Computed values

Within r2SCAN, hexagonal intermetallic Ca5CdPb3 (P63/mcm) is found to have an interband ε2 (0.5 eV) of 42, an interband ε2 (0.75 eV) of 15, an interband ε2 (1 eV) of 13, an interband ε2 (1.25 eV) of 18, an interband ε2 (1.5 eV) of 24 and an interband ε2 (2 eV) of 16.
rhombohedral Fe3AlGe (iron aluminum germanide) (R-3m) was studied in r2SCAN, where its log moment slope with log volume equals 0.85 and its hydrostatic bulk modulus equals 121 GPa.
monoclinic thorium titanate (C2/m) was studied in r2SCAN, where its mean phonon frequency (Th) equals 111 cm-1, its mean phonon frequency (Ti) equals 312 cm-1 and its mean phonon frequency (O) equals 418 cm-1.
tetragonal intermetallic Zr2Ir (I4/mcm) was studied in PBEsol + spin-orbit coupling, where its phonon energy below which half of the resistivity at 77 K lies equals 9.1 meV.
Within r2SCAN+rVV10, monoclinic Cu2RbI2Br (P21/m) is found to have an energy above hull of 24 meV/atom, a cohesive energy of 3.01 eV/atom, a density of 4.93 g/cm³ and a formation energy with spin-orbit coupling of -0.756 eV/atom.
Within MACE-MPA-0 (machine-learned potential), ScGeIO6 (P312) is found to have a lowest optical phonon at the zone centre (negative if imaginary) of -120.4 cm⁻¹.
triclinic Zr3S4 (zirconium sulfide) (P-1) was studied in r2SCAN, where its mean Bader basin volume (Zr) equals 13.5 Å³ and its mean Bader basin volume (S) equals 24.7 Å³.
orthorhombic Zr3Rh4Si4 (zirconium rhodium silicide) (Immm) was studied in r2SCAN, where its reflectance (450 nm) equals 50 %, its reflectance (550 nm) equals 52 %, its reflectance (633 nm) equals 52 % and its reflectance (650 nm) equals 52 %.
Electrons in TeSe (P1) was studied in r2SCAN + spin-orbit coupling (remark: The undoped crystal's own electrons and holes change the coefficient by 10 μV/K or more up to 10¹⁸ per cm³ at 600 K and up to 10¹⁹ at 900 K, and the second set's often at heavier doping and lower temperature too. Those values hang on the gap, and on giving electrons and holes the same relaxation time. r2SCAN usually makes a gap too narrow. HSE06 gives these bands a gap of 0.86 eV), where its highest power factor over relaxation time (with a coefficient of at least 100 microvolt per K, 300 K) equals 4.0 ×10¹⁰ W/(m K² s).
cubic DyHf15C16 (dysprosium hafnium carbide) (Im-3m) was studied in r2SCAN, where its shear modulus equals 182 GPa and its Young's modulus equals 435 GPa.
hexagonal intermetallic CaAu2In (P63/mmc) was studied in r2SCAN, where its formation energy equals -0.68 eV per atom.
Within r2SCAN+rVV10, NaSbN2 (Pna21) is found to have a formation energy of 0.03 eV per atom.
An Al-site vacancy (V_Al) in tetragonal CuZn2AlSe4 (copper zinc aluminum selenide) (I-42m) was studied in r2SCAN with HSE06 band edges (remark: further charges may be stable), where its unpaired electrons (charge 0) equals 1, its unpaired electrons (charge -1) equals 2, its unpaired electrons (charge -2) equals 1 and its unpaired electrons (charge -3) equals 0.00.
A neutral Pt-site vacancy (V_Pt) (11-fold site) in tetragonal Pt5PbSi (platinum lead silicide) (P4/mmm) (supercell of 28 atoms) was studied in LDA, where its density of states within about 0.4 eV of the Fermi level equals 0.258 states/eV per atom.
orthorhombic LaB2O4F (Pbca) (T/K = 300) was studied in r2SCAN, where its isochoric heat capacity equals 2.20 MJ/(m³ K).
Within r2SCAN+rVV10, monoclinic BiCrSe2 (bismuth chromium selenide) (P21/m) is found to have a volume of 24.3 Å³ per atom.
Within r2SCAN, the rhenium monosilicide–SiGe(110) interface is found to have an interface energy of 1.30 J/m².
trigonal Cs3RbCo2Br8 (cesium rubidium cobalt bromide) (P-3m1) was studied in r2SCAN+U+rVV10 shifted to the HSE06 gap, where its onset of direct absorption at 1 per μm equals 4.35 eV, its computed onset above band gap equals 0.11 eV, its onset of direct absorption at 10 per μm equals 4.60 eV, its direct absorption at 589 nm equals 0.00 per μm and its efficiency of an ideal solar cell 0.5 μm thick by direct absorption equals 0.0 %.
wurtz-kesterite copper zinc silicon sulfide was studied in r2SCAN, where its field gradient Vzz (Zn) equals -1.15 ×10²¹ V/m², its field gradient's asymmetry (Zn) equals 0.93, its quadrupole coupling size (Zn) equals 3.38 MHz, its highest NQR line (Zn) equals 0.905 MHz, its field gradient Vzz (Si) equals -0.178 ×10²¹ V/m² and its field gradient's asymmetry (Si) equals 0.98.
trigonal intermetallic Pd2Cd3 (P-3m1) was studied in HSE03, where its computed band gap equals 0.00 eV.
Within HSE06, cubic Na3AgO (sodium silver oxide) (Pm-3m) is found to have a computed band gap of 0.49 eV.
trigonal CaAl2C2 (calcium aluminum carbide) (P-3m1) was studied in r2SCAN, where its lattice constant a equals 3.461 Å, its lattice constant c equals 6.256 Å, its density equals 3.021 g/cm³, its mean distance to the nearest neighbour equals 2.182 Å and its mean distance from Ca to its 12 nearest neighbours equals 2.868 Å.
Within r2SCAN, Zr4AuAs (P4/mcc) is found to have a states at the Fermi level per eV per atom of its element (Zr 4d) of 0.82, a states at the Fermi level per eV per atom of its element (Au 5d) of 0.14, a states at the Fermi level per eV per atom of its element (As 4s) of 0.017 and a states at the Fermi level per eV per atom of its element (As 4p) of 0.12.
Ga on Si's site next to S on O's site in alpha-quartz SiO2 (P3221) was studied in HSE06 (remark: Ga_Si–S_O(+3) has rearranged away from the named sites; Ga_Si–S_O(+3) may not be converged), where its transition level above valence band (+3/+2) equals 0.70 eV and its transition level below conduction band (+3/+2) equals 7.08 eV.
Within PET-OMat-S+D3(BJ) (machine-learned potential), tetragonal zinc silicate (I-42m) (at 12 GPa) is found to have a volume of 11.3 Å³ per atom. Experimentally, Zn2SiO4 (R-3) at ambient pressure has a volume of 12.46 Å³/atom (diffraction).
tetragonal NaLi2VS4 (sodium lithium vanadium sulfide) (I-42m) was studied in r2SCAN, where its electron effective mass equals 2.30 electron masses.
Within r2SCAN, orthorhombic MgFeP (magnesium iron phosphide) (Pnma) is found to have a states at the Fermi level of 0.35 per eV per atom.
SrCaAu4Sn2 (R-3m) was studied in r2SCAN, where its quadrupole coupling size (Ca) equals 0.153 MHz, its highest NQR line (Ca) equals 0.033 MHz, its field gradient Vzz (Sn) equals 2.49 ×10²¹ V/m² and its field gradient's asymmetry (Sn) equals 0.00.
amorphous In47Zn27W16Ga10 oxide was studied in r2SCAN+rVV10 (remark: a learned potential made the glass), where its density equals 6.56 g/cm³.
orthorhombic intermetallic Rb2Au4Cd5 (010) (Fmmm) was studied in r2SCAN, where its surface energy equals 0.41 J/m².
Within r2SCAN+rVV10 with HSE06 band edges, a lead selenide (100) (Fm-3m)/tin disulfide (0001) (P-3m1) stack is found to have a valence offset (film less substrate) of 2.21 eV.
Within PBEsol, Hf substituting for Ti (5-fold site) in Ti2Ge (P4/nmm) (1 in 16) is found to have a lattice constant a of 3.666 Å, a lattice constant c of 7.147 Å, a mean distance from the doped site to its 5 nearest neighbours of 2.700 Å and a change in volume per atom of 1.241 %.